Simulation summary

| Crystal | Space group | Case | Method | Remark | Sommerfeld parameter γ [mJ/(mol K²)] | expt. |
|---|---|---|---|---|---|---|
| cubic Ta2MnFe(110) surface | Fm-3m | 6.4 Å thick film | PBEsol+DMFT | - | 24.848 | - |
| tetragonal CoNi2Ga | P4/mmm | -1% equibiaxial strain in (001) | PBEsol+DMFT | - | 66.12 | - |
| cubic MoZn12 | Im-3 | - | PBEsol+DMFT | - | 8.35 | - |
| monoclinic LaCoC | P2_1/c | - | PBEsol+DMFT | - | 2.409 | - |
| orthorhombic YNiGa2 | Cmcm | - | PBEsol+DMFT | - | 3.620 | - |
| tetragonal TaMn2Ga | P4/mmm | - | PBEsol+DMFT | - | 39.492 | - |
| NbO | Pm-3m | at 2.5 GPa | PBEsol+DMFT | - | 2.586 | NbO (ordered defect NaCl, Pm-3m) at ambient pressure: Sommerfeld coefficient = 2.48 mJ/(mol K²) |
| hexagonal CaNi | P6_3/mmc | - | PBEsol+DMFT | doubtful: the k-mesh, or the interpolation on it, may be too coarse | 3.802 | - |
| cubic Ni7Au | Fm-3m | - | PBEsol+DMFT | - | 182.48 | - |
| tetragonal NbPt2Al3 | P4/mmm | - | PBEsol+DMFT | - | 6.228 | - |
| Hf2V2CN3 | Cmmm | - | PBEsol+DMFT | - | 17.920 | - |
| rhombohedral V6W | R-3 | - | PBEsol+DMFT | - | 29.442 | - |
| HfNi2Si2 | I4/mmm | - | PBEsol+DMFT | - | 5.765 | - |
| monoclinic HfVSe3Te | Pm | - | PBEsol+DMFT | - | 39.300 | - |
| orthorhombic RuPt4Au | Amm2 | - | PBEsol+DMFT | - | 24.024 | - |
| orthorhombic Y2Co2In | Immm | - | PBEsol+DMFT | - | 17.490 | - |
| tetragonal Ta4CoW5 | P4/mmm | - | PBEsol+DMFT | - | 42.33 | - |
| tetragonal Ti2Co | I4/mmm | +1.2% [110] uniaxial strain | PBEsol+DMFT | - | 9.027 | Ti2Co (Fd-3m): Sommerfeld coefficient = 5.85 mJ/(mol K²) (by heat capacity, on a single crystal) |
| tetragonal ZrTaV2Ge2 | P4mm | - | PBEsol+DMFT | - | 7.446 | - |
| monoclinic VTi2Se4Te2 | C2/m | - | PBEsol+DMFT | - | 41.589 | - |
| tetragonal Ni5SnP | P4/mmm | - | PBEsol+DMFT | - | 14.749 | - |
| orthorhombic RuCoAl | Cmcm | +0.8% equibiaxial strain in (001) | PBEsol+DMFT | - | 47.34 | - |
| orthorhombic MoIr2Co | Cmcm | - | PBEsol+DMFT | - | 11.788 | - |
| Fe3Al2Ge | P-3m1 | - | PBEsol+DMFT | - | 23.766 | - |